Calculated properties

NbWSi₄ (space group No. 65) by DFT-PBEsol => frequency of the lowest Γ-point optical mode (negative values denote imaginary frequencies) 164.6 cm⁻¹, dimensionless electron–phonon coupling λel-ph 0.211, electronic mean free path at T = 300 K 14.20 nm
CaIr₂As₂ (space group No. 129) by r2SCAN+rVV10 => formation enthalpy -0.65 eV/atom
W₂PdB₂ (space group No. 71) by DFT-r2SCAN => mean density of states in a window of roughly ±0.2 eV centred on EF 0.294 states/eV per atom, shear modulus (VRH average) 133.5 GPa, E_VRH 350.5 GPa, unscreened plasma energy averaged over polarisation directions 3.586 eV, mean ρ0 × λ over crystal directions 17.98 10⁻¹⁶ Ω m², ν_VRH 0.312
KF (space group No. 225) by DFT (LDA) => ν_VRH 0.294, polycrystalline longitudinal sound velocity 5.097 km s⁻¹, polycrystalline shear wave velocity 2.754 km s⁻¹, Debye temperature from elastic wave velocities 353.9 K [lab value: Poisson's ratio = 0.283 (rock salt, 300 K, Hill average of single-crystal constants, ultrasonic pulse), longitudinal speed of sound = 4.618 km/s (rock salt, 295 K, Hill average of single-crystal constants, ultrasonic pulse), transverse speed of sound = 2.587 km/s (298 K), Debye temperature = 328 K (NaCl structure, 298 K, from elastic constants, from room-temperature elastic constants)]